WSi2N4 (P63/mmc) by r2SCAN+rVV10 => density 6.88 g/cm³, energy above competing phases -77 meV/atom, cohesive energy 6.49 eV/atom
ordered Sc0.5Ga0.5N (P3m1) by DFT (PBEsol) => bulk modulus 157 GPa
NaCl-type BaS, ε_biax = +0.75% in the (111) plane by PET-OMat-S (machine-learned potential) => energy relative to the unstrained cell 0.817 meV/atom, mean in-plane stress, positive in tension 0.513 GPa
Hg2MgSr (P4/mmm) by r2SCAN, from the optical spectrum => plasma energy of the free electrons 5.97 eV
Eu2IBrF2 (Pmma) by r2SCAN+rVV10 => density 6.40 g/cm³, energy above competing phases 17 meV/atom, cohesive energy 4.76 eV/atom
AsVO4 (Cmcm) by HSEsol => largest spin moment on one atom 1.868 μB
AlMg2BiS5 (P3m1) by DD-RSH-CAM with spin-orbit coupling => calculated excess of the least direct gap over the band gap by DD-RSH-CAM 0.15 eV
rock-salt PbTe (Fm-3m), at 1 GPa by DFT-LDA => volume 31.4 Å³/atom; vs experimental value: PbTe (Fm-3m) at ambient pressure: volume 33.36 Å³/atom (120 K, diffraction)
MoSTe (P-3m1), sheet, 2 layers by PBE+D3(BJ) => cleavage energy 0.52 J/m2
Ca2AsBr (R-3m) by DFT (r2SCAN) => net moment 0.00 μB/atom
W2TaTi (P4/mmm) by DFT (PBE) => lowest optical phonon at the zone centre (negative if imaginary) 109.8 cm⁻¹
Ta2ZrMgO8 (C2/c) by DFT (PBEsol) => volume 11.4 Å³/atom
T2-Ta5SiB2 (I4/mcm) by DFT (PBE) => net moment 0.00 μB/atom
GaZn2Se3Br (P1) by r2SCAN+rVV10 => energy of formation -0.81 eV/atom
BeLiP (P4/nmm), neutral V_P, calculated in a cell of 48 atoms by r2SCANh (remark: doubtful: the moment doesn't fit the electron count, so bands are partly filled on this k-mesh) => calculated widest gap near the Fermi level 1.497 eV, calculated gap between filled and empty levels 0.000 eV, net spin moment of the cell 0.500 μB, largest spin moment on one atom 0.028 μB
SnInAu (P4/nmm) by DFT (PBEsol) (remark: without LO-TO splitting) => top optical phonon 144 cm-1
6H-MnRbCl3 by r2SCAN+rVV10 => largest altermagnetic splitting 0.01 eV, lead of the best altermagnetic order over the best other 10.3 meV per magnetic atom
ordered Cd0.5Zn0.5S0.5Se0.5 (P3m1) by DFT-LDA => shear modulus (Hill average) 23.03 GPa, Young's modulus (Hill average) 62.00 GPa, elastic constant C11 93.37 GPa, elastic constant C12 50.67 GPa, elastic constant C13 47.10 GPa
RbKI2Br4 (P2/m) by r2SCAN+rVV10 => density 3.89 g/cm³, energy above competing phases 46 meV/atom, cohesive energy 2.35 eV/atom
RhLaH3 (Pm-3m) by PBEsol with the coupling to phonons => Sommerfeld coefficient γ 5.95 mJ/(mol K²)
ordered Sc0.125Ga0.5Al0.375N (Pm), uniaxially strained by -3% along [100], zero transverse strain by mBJ => hole mass (harmonic mean over directions) 0.842 m_e
InI (Cmcm) by rev-vdW-DF2 => volume 37.0 Å³/atom; vs experimental value: volume 37.35 Å³/atom (diffraction)
SnZnCu6 (P-6m2) by DFT (r2SCAN) => net moment 0.00 μB/atom
B20 CoSi (P2_13) by DFT (r2SCAN) => shear modulus 132.5 GPa, Young's modulus 337 GPa
FeMnO3 (R-3) by DFT (r2SCAN) => net moment 0.20 μB/atom
LuGaF6 (R-3) by DFT (r2SCAN) => density 5.12 g/cm³, energy above competing phases 27 meV/atom, cohesive energy 5.18 eV/atom
NpNa5O6 (C2/m) by DFT (r2SCAN) => density 4.83 g/cm³, energy above competing phases -40 meV/atom, cohesive energy 4.50 eV/atom
PtIr2ThB2 (Cmmm) by r2SCAN+rVV10 => net moment 0.00 μB/atom
rutile GeO2 (P42/mnm), at 4 GPa by PBE+D3 => mean electron mass 0.23 m_e
MnTa2O6 (C2/m) by DFT (PBE) => density 7.28 g/cm³, energy above competing phases 44 meV/atom, cohesive energy 6.82 eV/atom; vs experimental value: MnTa2O6 (columbite, Pbcn): density 8.02 g/cm³ (X-ray density)
MgPb2S3 (P-3m1) by DFT (PBEsol) => elastic Debye temperature 262.9 K
NaTaNbSe4 (P3m1) by vdW-DF-cx => net moment 0.00 μB/atom